With HSE06 hybrid DFT, we obtain for tetragonal FePd₆Sn [P4/mmm, tetragonal] a computed band-gap energy of 0.00 eV.

With r²SCAN-L, we obtain for rhombohedral LaLuCu₂O₆ [R32, rhombohedral] (at 8 GPa) a computed band-gap energy of 0.00 eV.

Calculations on tetragonal AgNaIn₂Te₄ [I-42m, tetragonal] with HSE06 hybrid DFT yield a computed band-gap energy of 1.05 eV.

With B3LYP, we obtain for monoclinic BiSbSeTe₂ [C2, monoclinic] (at 3 GPa) a computed band-gap energy of 0.00 eV.

With HSE06 hybrid DFT, we obtain for tetragonal Ba₃Ga₂O₆ [I4/mmm, tetragonal] a computed band-gap energy of 2.42 eV.

Calculations on Mo3VTe8 [Pmm2] with PBEsol+DMFT yield a computed band-gap energy of 0.00 eV.

Calculations on rhombohedral LaCdPO [R-3m, rhombohedral] with sX-LDA yield a computed band-gap energy of 1.77 eV.

Calculations on orthorhombic RbCuMgSe₂ [Cmme, orthorhombic] with HSE06 hybrid DFT yield a computed band-gap energy of 3.30 eV.

With r2SCAN meta-GGA, we obtain for Han blue (BaCuSi₄O₁₀) a computed band-gap energy of 2.16 eV.

With GW (G₀W₀@r²SCAN), we obtain for wurtzite AlP a computed band-gap energy of 3.04 eV. When AlP (phase not stated) is measured, the band gap is 2.5 eV (indirect, at low temperature).

With HSE06 hybrid DFT, we obtain for monoclinic Zr₂TiO [C2/c, monoclinic] a computed band-gap energy of 0.00 eV.

With HSE06 hybrid DFT, we obtain for the (110) surface of orthorhombic CaLaNiCu [Amm2, orthorhombic] (8.5 Å film) a computed band-gap energy of 0.00 eV.

With DFT (PBEsol), we obtain for tetragonal NaCuHgSiS₄ [I-4, tetragonal] a computed band-gap energy of 0.67 eV.

With r2SCAN meta-GGA, we obtain for tetragonal LaZnGa₃ [I4mm, tetragonal] a computed band-gap energy of 0.00 eV.

Calculations on cubic W₃Ti [Fm-3m, cubic] with DFT (PBEsol) yield a computed band-gap energy of 0.00 eV.

With HSE06 hybrid DFT, we obtain for rhombohedral NaSbTe₂ [R-3m, rhombohedral] a computed band-gap energy of 1.17 eV. In experiments on NaSbTe2 (alloy, Fm-3m), the band gap is 0.47 eV.

Calculations on the (100) surface of tetragonal AgCuHgSiS₄ [I-4, tetragonal] (13.8 Å film) with HSE06 hybrid DFT yield a computed band-gap energy of 0.00 eV.

With DFT-LDA, we obtain for BaSr2CdSb2O [I4mm] a computed band-gap energy of 0.00 eV.

With PBEsol+D3, we obtain for tetragonal BeNaAgSiSe₄ [I-4, tetragonal] (-2.4% uniaxial strain along [110], other dimensions held) a computed band-gap energy of 1.52 eV.

With HSE06 hybrid DFT, we obtain for orthorhombic MnAlGeO₅ [Pnnm, orthorhombic] a computed band-gap energy of 3.74 eV.

Calculations on triclinic KYGe₂Br₈ [P-1, triclinic] with r²SCAN+rVV10 yield a computed band-gap energy of 3.23 eV.

With GW (G₀W₀@HSE06), we obtain for CuGaSnTe4 [I-4] a computed band-gap energy of 1.13 eV.

With HSE06 hybrid DFT, we obtain for rhombohedral Bi₂Sn₃Te₆ [R-3m, rhombohedral] (remark: without spin-orbit coupling) a computed band-gap energy of 0.57 eV.

Calculations on cubic BaCaAgBi [F-43m, cubic] with evGW0@r²SCAN yield a computed band-gap energy of 0.40 eV.